Computed values

compound; space group; case; expt.; functional; remark; result
cesium iridium arsenide CsIr₂As₂; I4/mmm; -; -; DFT-r2SCAN; -; formation energy -0.57 eV per atom
thallium scandium sulfide TlScS₂; P6₃/mmc; +2% (0001) biaxial strain; unstrained TlScS2 (P63/mmc): band gap = 1.51 eV (optical); DFT-PBEsol; -; theoretical band gap 0.72 eV
iridium tin boride Ir₆Sn₅B₂; P6̄2m; -; -; r2SCAN+rVV10; -; "density 13.82 g/cm³; energy above competing phases -5 meV/atom; cohesive energy 6.12 eV/atom; states at Fermi level 0.19 per eV per atom"
lanthanum molybdenum nitride La₃Mo₂N₆; I4/mmm; -; -; DFT-r2SCAN; -; formation energy -1.25 eV per atom
silver palladium iodide Ag₂PdI₆; C2/m; -; -; r2SCAN+rVV10; without LO-TO splitting; highest zone-center phonon frequency 197 cm⁻¹
lead bismuth telluride PbBi₆Te₁₀; R3̄m; -; -; HSE06 with spin-orbit coupling; -; valley splitting of the valence edge in HSE06 0.000 meV
PAsO₄; Pnma; 2D sheet, 1-layer-thick film; -; r2SCAN+D3(BJ); -; cleavage energy 0.92 J/m²
intermetallic W₇Ta; Pm3̄; -; -; PET-OMAD-S (machine-learned potential); -; bulk modulus 286 GPa
Ca11Te9Cl4; R-3m; -; -; r2SCAN+rVV10; -; net magnetic moment 0.00 μB per atom
lithium calcium nitride LiCa₂N; P3̄m1; -; -; DFT-r2SCAN; -; "shear modulus 13.3 GPa; Young's modulus 34 GPa"
aluminium antimonide (AlSb); F4̄3m; uniaxial strain ε = +3% along [001]; unstrained AlSb (F-43m): volume = 28.86 Å³/atom (diffraction); PET-OMat-S (machine-learned potential); -; volume 30.6 Å³ per atom
GaBAs₂; P4̄m2; -1.2% (001) biaxial strain; -; MS2; -; "energy relative to the unstrained cell 3.248 meV/atom; mean in-plane stress, positive in tension -2.394 GPa"
TaNbCN; P3m1; with the lattice vectors of TaMoCN; -; DFT-PBEsol; -; "resistivity from phonons at 300 K (in the basal plane) 16.90 μΩ cm; resistivity from phonons at 300 K (along c) 35.31 μΩ cm; electron-phonon coupling constant λ 0.506; electrons' mean free path at 300 K 4.734 nm"
iron antimonide Fe₈Sb; R3̄; -; -; DFT-r2SCAN; -; "density 8.31 g/cm³; energy above competing phases 19 meV/atom; cohesive energy 4.41 eV/atom; states at Fermi level 0.50 per eV per atom"
lutetium magnesium aluminum selenide LuMg₂AlSe₅; P3̄m1; -; -; DFT-r2SCAN; -; theoretical least direct gap 1.18 eV
potassium metathioborate (KBS₂); R3̄c; -; -; DFT-r2SCAN; -; electronic permittivity 3.45
rubidium silver telluride RbAgTe; Pnma; -; -; r2SCAN+rVV10; -; "density 5.05 g/cm³; cohesive energy 2.86 eV/atom"
Li2Ge2O5; Pmn21; temperature: 300; -; Boltzmann equation in PET-MAD, on a structure that the potential relaxed and DFT didn't; -; "share of the lattice thermal conductivity that is tunnelling between modes at 300 K by the Boltzmann equation in a learned potential 7 %; share of the heat-carrying phonons' scattering that is by four-phonon collisions at 300 K by the Boltzmann equation in a learned potential 4 %; free path beyond which half of the heat is carried at 300 K by the Boltzmann equation in a learned potential 33.1 nm"
cadmium lead tin selenide CdPbSnSe₃; P3m1; -; -; BLYP; -; mean electron effective mass 0.23 electron masses
CsCl-type NiMn; -; -; -; RPBE; -; "density of states within about 0.4 eV of the Fermi level 0.771 states/eV per atom; largest spin moment on one atom 3.531 μB"
tantalum heminitride (Ta₂N); P3̄1m; wavelength: 633, thickness: 10; -; PBEsol, from the optical spectrum; -; plasma energy of the free electrons 4.03 eV
RbPdCrF6; Imma; -; -; r2SCAN+U; -; "largest atomic moment 2.37 μB; magnetisation 0.08 T; lead of parallel spins over the best other order -33 meV per magnetic atom"
cobalt phosphide Co₄P; P2₁3; -; -; DFT-r2SCAN; -; "density 8.37 g/cm³; energy above competing phases 138 meV/atom; cohesive energy 4.59 eV/atom; states at Fermi level 1.08 per eV per atom"
zinc-blende ZnS; -; -; longitudinal speed of sound = 5.51 km/s (β), transverse speed of sound = 2.56 km/s (sphalerite), Debye temperature = 339 K (calorimetric, low-temperature heat capacity); DFT-PBEsol; -; "longitudinal speed of sound in a polycrystal 5.456 km/s; transverse speed of sound in a polycrystal 2.865 km/s; elastic Debye temperature 356.0 K"